AuPd₂In in #164 by DFT (r2SCAN) => phonon-limited resistivity at 300 K 9.9 μΩ cm
cesium hafnium chloride in #164 by DD-r²SCANH with spin-orbit coupling => calculated band gap 7.37 eV; vs experiment: Cs2HfCl6 (Fm-3m): optical gap 5.6 eV (powder, photoluminescence excitation maximum of the intrinsic 375 nm emission)
Ti₃WC₄ in #166 by DFT (r2SCAN) => calculated band gap 0.00 eV
Sr₃Ca₅Ni in #156 by DFT (r2SCAN) => density 2.24 g/cm³, cohesive energy 2.27 eV/atom, states at Fermi level 0.88 per eV per atom
tellurobismuthite (bismuth telluride), 2D sheet, N = 2 layers by CHGNet 0.3.0+D3(BJ) (machine-learned potential) => cleavage energy 0.36 J/m2
BaSmMn₂O₅ in #129 by hybrid DFT (HSE06) => volume 13.3 Å³/atom
Ru₈B₇P in #25 by DFT (r2SCAN) => density 9.06 g/cm³, cohesive energy 6.43 eV/atom, states at Fermi level 0.301 per eV per atom
WNb in Pm-3m by PW91 => energy of formation -0.05 eV/atom
Mg₉Se₈I₂ in #164 by r²SCAN+rVV10 => lowest optical vibration at Γ 17 cm⁻¹, highest vibration at Γ, with the longitudinal shift 373 cm⁻¹, least principal static permittivity 10.45
RbTlSe₂ in #166 by hybrid DFT (HSE06) => calculated band gap 0.91 eV
CsZnSb(SO4)3 in P63 by DFT (r2SCAN) => volume 15.1 Å³/atom
Ho₂NiPd₂Sb₂ in #115 by DFT (PBEsol) => density 10.36 g/cm³, states at Fermi level 0.19 per eV per atom
GaAs doped to 10^17.3 cm⁻³ with magnesium, grown at 770 °C in 10^−4 bar of hydrogen with the anion chemical potential a fraction 0.37 of the way from the anion-poor to the anion-rich limit, and subsequently annealed at 600 °C by VASP (PBEsol) (remark: in holes, at the solubility limit) => log10 of the doping limit per cm³ 19.45
CaB2O4 in Ima2 by DFT (r2SCAN) => density 3.32 g/cm³, cohesive energy 6.57 eV/atom; vs experiment: CaB2O4 (calciborite, Pccn): density 2.88 g/cm³ (directly measured, natural mineral)
Cs₂HfSeS₂ in #63 by r²SCAN+rVV10 => volume 33.6 Å³/atom
LaCoGe₃ in #107, element: La by PBEsol, harmonic => lowest optical phonon at Γ (negative if imaginary) by PBEsol 111 cm⁻¹, highest phonon at Γ without the LO shift by PBEsol 285 cm⁻¹, lowest phonon among the waves that double the cell (negative if imaginary) by PBEsol 72 cm⁻¹, most imaginary phonon (negative, or 0 if there is none) by PBEsol 0 cm⁻¹, top of the phonon spectrum by PBEsol 296 cm⁻¹, mean phonon frequency by PBEsol 164 cm⁻¹